DFT results

| formula | space group | system | observed | functional | result |
|---|---|---|---|---|---|
| Cd2SbP2I | C2/c | - | - | r2SCAN+rVV10 | net magnetic moment μ 0.0 μB per atom |
| CdZnTe2 | R3m | -1.5% biaxial strain in the (0001) plane | - | HSE06@PBE | theoretical minimum vertical band gap 1.711 eV |
| Sr2BiTaO6 | C2/m | - | - | r2SCAN | ε_inf 5.00; frequency of the lowest-lying optic mode at the zone centre 23 cm⁻¹; highest zone-centre vibrational frequency including the LO shift 768 cm⁻¹ |
| CaMn2Sb2 | P-3m1 | - | - | r2SCAN | mass density 4.95 g/cc; cohesive energy (E_coh) 3.37 eV per atom |
| cubic SrNbO3 | - | - | - | PBEsol | ratio of the intersite electron-transfer energy cost to the hopping-induced orbital broadening 0.62 |
| antifluorite Ca2Si | - | - | - | PBE | volume per atom 31 Å^3/atom |
| AgAl | I41/amd | - | AgAl (R-3m): volume 17.18 Å³/atom (diffraction) | optB88-vdW | volume per atom 17 Å^3/atom |
| YAgSb2 | P4/nmm | - | - | PET-OMAD-S (machine-learned potential) | enthalpy of formation -0.7 eV per atom |
| MgAl2F8 | C222 | - | - | HSE06 | theoretical minimum direct band gap 9.34 eV |
| Tc2O7 | Pbca | - | formation enthalpy -1115.4 kJ/mol (298 K) | r2SCAN | enthalpy of formation -1.4 eV per atom |
| Au2BrCl | C2/m | - | - | r2SCAN+rVV10 | net magnetic moment μ 0.0 μB per atom |
| BaCu2Se2 | I4/mmm | on the lattice of BaCu2S2 | - | r2SCAN | ⟨d_NN⟩ 2.592 angstrom; avg. NN distance at the Se site (4 neighbors) 2.432 angstrom |
| LiAlSi | P63mc | wavelength: 250, thickness: 10 | - | PBEsol | fraction of incident solar radiation absorbed by a flat surface 47 %; visible light transmission (VLT) at 10 nm film thickness 9 %; width of the spectral range with hyperbolic behavior 0.00 eV; reflectivity difference ΔR between polarisations at λ = 250 nm 4 points |
| AlB2N2P | I-4m2 | - | - | PET-MAD-S 1.6 (machine-learned potential) | lowest ω_opt(Γ) (< 0 if imaginary) 293.4 cm⁻¹ |
| NaSbSe2 | C2/c | - | - | r2SCAN+rVV10 | enthalpy of formation -0.8 eV per atom |
| InS | Pnma | - | - | an optimally tuned hybrid (PBE-based) | tuned short-range Fock exchange fraction α 25.3 %; Wannier function spread (tuning orbital) 2.50 Å² |
| V6GaSi | Pm-3 | - | - | PBE | mass density 6.28 g/cc; E_compound − E_competing phases 3 meV atom⁻¹; cohesive energy (E_coh) 5.25 eV per atom; DOS at E_F 1.83 per eV per atom |
| Na2ThF6 | P321 | - | - | r2SCAN | enthalpy of formation -3.8 eV per atom |
| GdLu2Cd3 | P4/mmm | - | - | r2SCAN | enthalpy of formation -0.3 eV per atom |
| Ba2CrTaO6 | Fm-3m | - | - | r2SCAN | mass density 7.67 g/cc; E_compound − E_competing phases -77 meV atom⁻¹; cohesive energy (E_coh) 6.38 eV per atom |
| Cd2TiSnO6 | R3 | - | - | mBJ | directional harmonic mean hole mass ⟨1/m_h*⟩⁻¹ 1.574 m₀ |
| Bi2SeTe2 | - | isolated sheet | - | PBE | electron affinity 4.6 eV |
| Si, doped with 10^20.22 cm⁻³ Ga, grown at 900 °C | - | - | - | VASP (PBEsol with hybrid band edges) | log10 of the p-type carrier density in 1/cm³ 20.21; common logarithm of the solubility per cubic centimeter 19.47; dopant supersaturation 0.363 eV |
| GeH2 | P43212 | - | - | LDA | theoretical minimum vertical band gap 1.332 eV |